Simulation summary

Calculations on zinc-site aluminum in monoclinic ZnSnSbAs (Cc, no. 9) (in the growth that favours it most) with r2SCAN+rVV10 with HSE06 band edges yield a formation energy (charge +1, Fermi level at VBM) of 0.29 eV and a formation energy (charge 0, Fermi level at VBM) of 0.80 eV.

Calculations on NpH3 (Cmc21) with DFT-r2SCAN yield an average Bader volume of Np of 19.6 Å^3 and an average Bader volume of H of 7.2 Å^3.

With DFT-r2SCAN, we obtain for the random-alloy phase of Pt2Si1.5Sn1.5 (P63/mmc, no. 194) a formation energy of -0.47 eV atom⁻¹.

Calculations on orthorhombic Ti6C4Sb (Cmcm, no. 63) with DFT-r2SCAN yield an average interband contribution to Im(ε) in the 800–2500 nm range of 31.

With DFT-r2SCAN, we obtain for tetragonal CaCu2O2 (I41/amd, no. 141) a bulk modulus of 92 GPa.

With DFT-r2SCAN, we obtain for LaYb2N3 (R-3m) a total magnetic moment per atom of 0.00 Bohr magnetons per atom.

Calculations on the (20-1) surface of AlTa2O6 (P21/c) with DFT-r2SCAN yield a specific surface energy of 1.24 J/m².

With r2SCAN+rVV10, we obtain for C10H9CuN3O6PV (P-1) a mean net atomic charge of H from Bader analysis of 0.15 e.

Calculations on cubic NiAlP (F-43m, no. 216) with AM05 yield a lowest zone-centre optic mode frequency (negative when imaginary) of 264.7 cm^-1.

Calculations on tetragonal ordered Cd0.6Zn0.4Te (I-4m2, no. 119) with PET-MAD-S 1.6 (machine-learned potential) yield an atomic volume of 32.4 Å³ per atom.

Calculations on 193Ir Mössbauer spectroscopy of monoclinic La4IrTe2Se (P2/m, no. 10) with r2SCAN+rVV10 yield an Ir isomer shift δ (vs. Ir metal) of 3.47 mm/s.

Calculations on orthorhombic Y3RhIr2In2Ge (Amm2, no. 38) with DFT-r2SCAN yield a germanium electric field gradient (Vzz) of -4.28 ×10²¹ V/m², a quadrupole asymmetry parameter for germanium of 0.76, a magnitude of CQ(Ge) of 20.3 MHz and a highest Ge NQR frequency of 3.22 MHz.

Calculations on the random-alloy phase of (ScxLu1−x)2O3 (x = 0.25) (Ia-3, no. 206) with DFT-r2SCAN yield an average scandium–oxygen nearest-neighbour (NN) separation of 2.15 angstrom and an average lutetium–oxygen nearest-neighbour (NN) separation of 2.22 angstrom.

Calculations on free carriers (electrons) in orthorhombic Rb2LiVO4 (Cmc21, no. 36) with HSE06 + SOC (remark: The electrons are so heavy that they may hop rather than move in bands, which the calculation assumes) yield a Seebeck coefficient S at T = 900 K and doping concentration 1e+18 cm⁻³ of -833 μV/K, a Seebeck coefficient S at T = 900 K and doping concentration 1e+19 cm⁻³ of -635 μV/K, a Seebeck coefficient S at T = 900 K and doping concentration 1e+20 cm⁻³ of -437 μV/K and a Seebeck coefficient S at T = 900 K and doping concentration 1e+21 cm⁻³ of -237 μV/K.

Calculations on RbCuPaTe3 (Cmcm) with r2SCAN+rVV10 yield a largest on-site spin moment (sphere-integrated) of 1.07 Bohr magnetons.

Calculations on orthorhombic Cu4O(PO4)2 (Pnma, no. 62) (at 300 K) with DFT-r2SCAN yield an a-axis lattice thermal conductivity of a single 100 nm grain of 1.6 W/(m·K), a κL along b in a single 100 nm grain of 1.1 W/(m·K) and an intragrain lattice thermal conductivity along c for a grain size of 100 nm of 0.77 W/(m·K).

Calculations on clathrate-I Ba4Au3Si20 with DFT-r2SCAN yield a phonon cut-off frequency ν_max of 429 cm^-1, an average phonon wavenumber of 238 cm^-1, a ΘD from the first moment of the phonon DOS of 456 K, a widest gap in the phonon density of states of 20 cm^-1, a ZPE of 44.2 meV atom⁻¹ and a specific heat at constant volume at 298 K of 0.347 J/g·K.

With DFT-HSE06, we obtain for triclinic SnP15 (P-1, no. 2) a calculated band gap with SOC of 0.00 eV.

With DFT-r2SCAN, we obtain for 15R-ZnS (R3m, no. 160) a strongest infrared line wavenumber of 275 cm^-1, an intensity of the strongest IR band of 341 km/mol, a total integrated IR intensity of 530 km/mol and a maximum polar-mode LO frequency ωLO of 343 cm^-1. In experiments on ZnS (β, F-43m), the zone-centre LO phonon is 352 cm⁻¹.

With r2SCAN+U, we obtain for hexagonal Mn4SiO7 (P63, no. 173) an atomic volume of 11.3 Å³ per atom.

Calculations on monoclinic Gd2O3 (C2/m) with DFT-r2SCAN yield a phonon cut-off frequency ν_max of 600 cm^-1, a highest longitudinal-optic mode frequency at the Brillouin zone centre of 593 cm^-1, an average phonon wavenumber of 282 cm^-1, a ΘD from the first moment of the phonon DOS of 540 K, a widest gap in the phonon density of states of 0 cm^-1 and a ZPE of 52.4 meV atom⁻¹. Experiment gives Gd2O3 (C2/m) a Debye temperature of 362 K (polycrystal, from elastic constants, sonic resonance).

With r2SCAN+rVV10, we obtain for tetragonal Mn2Au(001) grown on cubic RuGe(100) a minimum atom–atom distance between film and substrate of 2.52 angstrom and an interface dipole of -0.725 eV.

With DFT-r2SCAN, we obtain for tetragonal Hf2PdPt3 (P4mm, no. 99) a ρλ figure of merit along the worst transport axis of 15.8 ×10⁻¹⁶ Ω m².

With DFT-r2SCAN, we obtain for cubic VRuIrAl (F-43m, no. 216) an ε1 at 633 nm of 22 and an ε″(633 nm) of 33.

With r2SCAN+rVV10, we obtain for Fm-3m VN(100) on Fm-3m MgO(100) (remark: this method failed a lab check: work of separation) an interfacial work of separation of 2.50 J/m².

Calculations on trigonal Ga2Al2AsBi3 (P3m1, no. 156) (on the lattice of Ga2Al2AsSb3) with DFT-r2SCAN yield a lowest zone-centre optic mode frequency (negative when imaginary) of 24.49 cm^-1.

Calculations on tetragonal ScTiO (P4/nmm, no. 129) with MACE-MPA-0 (machine-learned potential) yield a formation energy of -2.02 eV atom⁻¹.

Calculations on ZrNbO4F (P2221) with r2SCAN shifted to the HSE06 gap yield a threshold energy for direct absorption of 1 per micrometer of 5.00 eV, a calculated onset energy in excess of the band gap Eg of 0.30 eV, a threshold energy for direct absorption of 10 per micrometer of 5.46 eV, an α_dir(589 nm) of 0.00 per μm and a maximum theoretical PV efficiency for a 0.5-micrometer-thick absorber (direct absorption only) of 0.0 %.

Calculations on monoclinic Ca2MgPuO6 (P21/c, no. 14) with DFT-r2SCAN yield an energy above the ground-state hull of 31 meV atom⁻¹, an E_coh of 5.66 eV atom⁻¹, a theoretical density of 5.86 g/cc and a formation energy with SOC of -3.099 eV atom⁻¹.

Calculations on tetragonal CaCdBe(SO4)F4 (I-4m2, no. 119) (ion: Mn2+, site: Ca) with r2SCAN+U, scaled to measurement yield a Mn²⁺ luminescence energy from r2SCAN+U of 2.74 eV.

With DFT-r2SCAN, we obtain for Ti substituting for Y in γ-Y2Si2O7 (P21/c) (1 in 8) a length of lattice vector a of 4.679 angstrom, a cell length b of 10.74 angstrom, a length of lattice vector c of 5.547 angstrom, an average distance from the dopant site to its 6 nearest neighbors of 2.103 angstrom and a relative change in mean atomic volume of -2.305 %.

With r2SCAN+U, we obtain for Ti2V4O9 (P-3c1) a Ti RMS displacement per axis at 298 K of 0.061 angstrom, a V RMS displacement per axis at 298 K of 0.058 angstrom and an O RMS displacement per axis at 298 K of 0.069 angstrom.